Computed values

CaAgGa6 (space group P4/mmm); r2SCAN; energy above the hull (EAH): 20 meV atom⁻¹; cohesive energy: 2.99 eV atom⁻¹; electronic DOS g(E$_F$): 0.26 per eV per atom; band value of the electronic specific heat coefficient: 4.96 mJ/(mol K²); density ρ: 5.98 g/cc
Sn$_2$Y (space group Cmcm, orthorhombic); r2SCAN; heat capacity at constant pressure (T = 300 K): 75.3 J/(mol K); specific heat capacity at 300 K: 0.231 J/g·K; C$_{el}$: 0.9 J/(mol K)
Sr3NiSn3 (space group C2/m); r2SCAN; energy above the hull (EAH): 66 meV atom⁻¹; cohesive energy: 3.45 eV atom⁻¹; electronic DOS g(E$_F$): 0.46 per eV per atom; band value of the electronic specific heat coefficient: 7.63 mJ/(mol K²); density ρ: 5.38 g/cc; spin-orbit-corrected formation energy per atom: -0.617 eV atom⁻¹
Ag3Sn with Au on 7 of 18 Ag sites and Sb on 1 of 6 Sn sites; r2SCAN; relative formation volume: -5.54 %; formation energy: -0.0448 eV/atom; energy above competing phases: 0.039 eV/atom
IrSc$_2$YO$_8$ (space group Cmmm, orthorhombic); r2SCAN; energy above the hull (EAH): 111 meV atom⁻¹; cohesive energy: 6.06 eV atom⁻¹; electronic DOS g(E$_F$): 0.18 per eV per atom; band value of the electronic specific heat coefficient: 5.0 mJ/(mol K²); density ρ: 5.52 g/cc; spin-orbit-corrected formation energy per atom: -2.566 eV atom⁻¹
ScCu$_2$S$_3$ (space group Cmmm, orthorhombic); r2SCAN; energy above the hull (EAH): 104 meV atom⁻¹; cohesive energy: 4.44 eV atom⁻¹; electronic DOS g(E$_F$): 0.41 per eV per atom; band value of the electronic specific heat coefficient: 5.76 mJ/(mol K²); density ρ: 4.21 g/cc
Rh$_6$TiZr$_5$ (space group C2/m, monoclinic); r2SCAN; energy above the hull (EAH): 0.0 meV atom⁻¹; cohesive energy: 6.36 eV atom⁻¹; electronic DOS g(E$_F$): 0.42 per eV per atom; band value of the electronic specific heat coefficient: 11.9 mJ/(mol K²); density ρ: 8.86 g/cc
perovskite VSrO$_3$; PBEsol+DMFT at 600 K, paramagnetic; DMFT quasiparticle mass enhancement m*/m$_b$: 1.65; coefficient of the T-linear electronic heat capacity per formula unit in DMFT: 7.8 mJ/(mol K²); instantaneous local moment from dynamical mean-field theory: 1.576 μ_B; local magnetic moment at long times in dynamical mean-field theory: 0.39 μ_B; band gap of the paramagnetic state from DMFT: 0.0 eV [experiment: Sommerfeld coefficient 8.2 mJ/(mol K²) (from about 0.5 to 20 K, by heat-pulse calorimetry, on a polycrystal)]
BaCa3F8 (space group Pm-3m); r2SCAN; entropy of lattice vibrations at 50 K: 18 J/(mol K); entropy of lattice vibrations at 100 K: 79 J/(mol K); entropy of lattice vibrations at 200 K: 211 J/(mol K); entropy of lattice vibrations at 298 K: 313 J/(mol K); entropy of lattice vibrations at 600 K: 510 J/(mol K); entropy of lattice vibrations at 1000 K: 660 J/(mol K)
NiAu2In3 (space group P3m1); PBEsol+DMFT; linear specific heat coefficient γ: 5.910 mJ/(mol K²)
TaVPt6 (space group Cmmm); PBEsol+DMFT; linear specific heat coefficient γ: 17.192 mJ/(mol K²)
Ba$_{12}$P$_6$N (space group R$\bar{3}$, rhombohedral); r2SCAN+rVV10; energy above the hull (EAH): 69 meV atom⁻¹; cohesive energy: 3.81 eV atom⁻¹; electronic DOS g(E$_F$): 0.39 per eV per atom; band value of the electronic specific heat coefficient: 17.7 mJ/(mol K²); density ρ: 4.29 g/cc
Zn$_3$AgMg (space group P2$_1$/m, monoclinic); r2SCAN; energy above the hull (EAH): 56 meV atom⁻¹; cohesive energy: 1.87 eV atom⁻¹; electronic DOS g(E$_F$): 0.29 per eV per atom; band value of the electronic specific heat coefficient: 3.40 mJ/(mol K²); density ρ: 6.68 g/cc
amorphous Ag$_{0.15}$As$_{0.15}$Sb$_{0.2}$Se$_{0.5}$; r2SCAN+rVV10 (remark: a learned potential made the glass); lattice vibrational entropy at 300 K: 5.41 k_B per atom; phonon zero-point energy: 22.2 meV atom⁻¹
GaNiMg$_2$O$_6$ (space group R3, rhombohedral), (0001) in-plane biaxial strain of +1%, no out-of-plane cell relaxation; PBEsol+DMFT; linear specific heat coefficient γ: 8.20 mJ/(mol K²)
NiPt (space group Pm-3m); PBEsol+DMFT; linear specific heat coefficient γ: 15.156 mJ/(mol K²) [experiment: Pt0.5Ni0.5 (alloy, disordered fcc, Fm-3m): Sommerfeld coefficient 12.81 mJ/(mol K²) (polycrystal, disordered, low-temperature specific heat)]